Simulation summary

r2SCAN+rVV10 predicts that a Pt$_2$B(0001) [P6$_3$/mmc]/ZnSiN$_2$(120) [Pna2$_1$] junction (remark: this method failed a lab check: work of separation) has an interfacial work of separation of 3.02 J/m².
r2SCAN+rVV10 gives C$_5$H$_7$Cl$_3$N$_2$O (space group #14) a d$_{NN}$(H–O) of 0.98 Å, a d$_{NN}$(H–N) of 1.02 Å, a d$_{NN}$(C–H) of 1.08 Å, a d$_{NN}$(C–N) of 1.32 Å, a closest C–C contact distance of 1.37 Å and a d$_{NN}$(C–Cl) of 1.71 Å.
rSCAN gives the strontium nickel bromide SrNiBr$_6$ (space group #166) (constrained to the RaNiBr$_6$ lattice) a N(E) within ~0.2 eV of E$_F$ of 0.364 states/eV per atom.
r2SCAN predicts that Ba$_2$V$_4$As$_3$Te (space group #123) has a volume of 23.2 Å³/atom.
DD-RSH-CAM predicts that a cadmium monovacancy in Ag$_2$CdGeTe$_2$Se$_2$ (space group #5) has a (2−/1−) thermodynamic transition level above the valence band edge of 0.60 eV and a (2−/1−) thermodynamic transition level below the conduction band edge of 0.41 eV.
r2SCAN+rVV10 gives BeGeSb$_2$ (space group #122) (temp. 600 K) a lattice thermal conductivity along the a axis of 16 W/(m·K), a phonon thermal conductivity along b of 16 W/(m·K) and a lattice thermal conductivity along [001] of 16 W/(m·K).
r2SCAN+rVV10 predicts that C6H8Li2O4 (space group P-1) has an in-plane conduction-band effective mass of 14 m0, a density of states effective mass for electrons of 9.7 m0, an effective conduction band density of states (300 K) of 7.6e+20 per cm³, an energy offset of the second conduction band from the first of 0.07 eV, a m$_h$* of 22 m0 and an in-plane m$_h$* of 34 m0.
r2SCAN+rVV10 predicts that C$_3$H$_9$Cl$_3$N$_2$Si (space group #14) has a volume of 11.8 Å³/atom. In the lab, it shows a volume of 12.25 Å³/atom (diffraction).